Computed values

Experiment gives NdScO3 (Pnma) a refractive index of 2.15 (film, ellipsometry at 400 nm). With PBE+D3, we obtain for NdScO3 (Pnma) (remark: of the electrons alone, at long wavelengths) an index of refraction (n) of 2.21 and a birefringence magnitude of 0.0609.
Calculations on Gd4W4SiO20 (I41/a) with HSE06, on the structure from r²SCAN, of the electrons alone, at long wavelengths yield an index of refraction (n) of 1.949 and a birefringence magnitude of 0.009.
Calculations on LiMgPO4 (Pnma) with revPBE+D3 (remark: of the electrons alone, at long wavelengths) yield an index of refraction (n) of 1.64 and a birefringence magnitude of 0.0226.
As measured, PbMoO4 (I41/a) has a refractive index of 2.39 (at 633 nm) and a size of the birefringence of 0.121 (wulfenite, at 589 nm). Calculations on wulfenite (lead(II) molybdate) with RPBE (remark: of the electrons alone, at long wavelengths) yield an index of refraction (n) of 2.19 and a birefringence magnitude of 0.0884.
Measurements on SrF2 (Fm-3m) find a refractive index of 1.438 (at 538 nm). With PBE0, we obtain for cubic strontium fluoride (remark: of the electrons alone, at long wavelengths) an index of refraction (n) of 1.45 and a birefringence magnitude of 0.000.